{"formula": "BaB4O7", "sg": "P2/c", "xc": "DFT-r2SCAN", "E_form [eV per atom]": -2.73}
{"formula": "AgAuSn2", "sg": "No. 164", "xc": "DFT-PBEsol", "compression modulus [GPa]": 80}
{"formula": "BaAlGeH", "sg": "No. 156", "xc": "MS2", "E_form [eV per atom]": -0.61}
{"formula": "gamma-MoC", "xc": "DFT-PBE", "mean atomic volume [Å^3/atom]": 10.4}
{"formula": "CsNa2", "sg": "No. 74", "xc": "DFT-r2SCAN", "density [g/cm3]": 1.61, "cohesive energy E_c [eV per atom]": 0.92, "density of states at the Fermi energy [per eV per atom]": 0.547}
{"formula": "Ni2Ga3", "sg": "No. 164", "measured": "a = 4.06, c = 4.9 Å (D5_13 type)", "xc": "DFT-PBEsol", "a-axis length [Å]": 4.010, "unit-cell parameter c [Å]": 4.848, "density [g/cm3]": 8.034, "mean nearest-neighbor separation [Å]": 2.416}
{"formula": "CrZr6I12", "sg": "No. 148", "xc": "r2SCAN+rVV10", "calculated E_gap [eV]": 1.06}
{"formula": "MnPt(CN)2", "sg": "No. 63", "xc": "DFT-r2SCAN", "density [g/cm3]": 6.83, "energy relative to competing phases [meV atom⁻¹]": 296, "cohesive energy E_c [eV per atom]": 5.58, "density of states at the Fermi energy [per eV per atom]": 0.08}
{"formula": "AgScS2", "sg": "No. 186", "xc": "r2SCAN+rVV10", "density [g/cm3]": 4.72, "energy relative to competing phases [meV atom⁻¹]": 13, "cohesive energy E_c [eV per atom]": 4.81}
{"formula": "2H-MoS2", "xc": "r2SCAN+D4 with independent particles and r2SCAN+D4's gap, where absorption reaches 1 per μm", "remark": "by direct transitions alone, 0.68 eV above the indirect gap", "photon energy at which the absorption coefficient reaches 1 μm⁻¹ [eV]": 1.74}
{"formula": "ScNiSb", "sg": "No. 216", "case": "lattice fixed to that of LuNiSb", "xc": "WC", "remark": "doubtful: the gap is so narrow that the bands may be inverted", "average electron effective mass [m_0]": 0.85}
{"formula": "LaScO3", "sg": "P-6m2", "xc": "vdW-DF-C09", "wavenumber of the lowest-lying optical phonon at the Brillouin zone centre (negative if imaginary) [1/cm]": 114.4}
{"formula": "B1 InN", "case": "compare: structure", "measured": "InN (P63mc): volume 15.39 Å³/atom (diffraction), formation enthalpy -0.104 eV/atom (298 K)", "xc": "RPBE", "RPBE equilibrium volume [Å^3/atom]": 13.34, "RPBE formation energy [eV per atom]": 0.484}
{"formula": "AuAgIn", "sg": "No. 216", "xc": "DFT-PBEsol", "wavenumber of the lowest-lying optical phonon at the Brillouin zone centre (negative if imaginary) [1/cm]": 110.3, "electron-phonon interaction constant lambda": 0.839, "electron mean free path λ (300 K) [nm]": 8.704}
{"formula": "half-Heusler LiZnSb", "measured": "LiZnSb (GaGeLi type, P63mc): density 5.222 g/cm³", "xc": "DFT-r2SCAN", "density [g/cm3]": 5.28, "cohesive energy E_c [eV per atom]": 2.32}
{"formula": "Ca2BiH2", "sg": "I4/mmm", "xc": "DFT-r2SCAN", "mean atomic volume [Å^3/atom]": 19.6}
{"formula": "NaCl-type BaSe", "case": "-1.5% axial strain in the [110] direction", "measured": "unstrained BaSe (Fm-3m): volume 35.94 Å³/atom (diffraction)", "xc": "vdW-DF-C09", "mean atomic volume [Å^3/atom]": 35.2}
{"formula": "PtHf2MoO6", "sg": "No. 65", "xc": "DFT-r2SCAN", "E_form [eV per atom]": -2.30}
{"formula": "HgSn2S5", "sg": "P21/m", "xc": "r2SCAN+rVV10", "average electron effective mass [m_0]": 0.70}
{"formula": "Mg5CuHg3", "sg": "No. 162", "xc": "DFT-r2SCAN", "density [g/cm3]": 7.50, "cohesive energy E_c [eV per atom]": 1.70, "density of states at the Fermi energy [per eV per atom]": 0.319}
{"formula": "Te2Cl", "sg": "No. 62", "case": "without spin polarization", "xc": "HSEsol", "calculated E_gap [eV]": 1.68}
{"formula": "ZrSb2", "sg": "No. 129", "case": "wavelength: 633, thickness: 10", "xc": "DFT-PBEsol", "chroma √(a*² + b*²)": 4, "α_sol (flat surface) [%]": 44, "VLT of a 10 nm film [%]": 15, "spectral bandwidth of optical hyperbolicity [eV]": 0.00}
{"formula": "PbF2", "sg": "No. 129", "measured": "PbF2 (phase not stated): density 8.2 g/cm³", "xc": "vdW-DF-cx", "density [g/cm3]": 8.72, "energy relative to competing phases [meV atom⁻¹]": 28}
{"formula": "Cd3Sc2Ge3O12", "sg": "Ia-3d", "xc": "DFT-r2SCAN", "remark": "without LO-TO splitting", "highest-frequency Γ mode without LO–TO splitting [1/cm]": 827}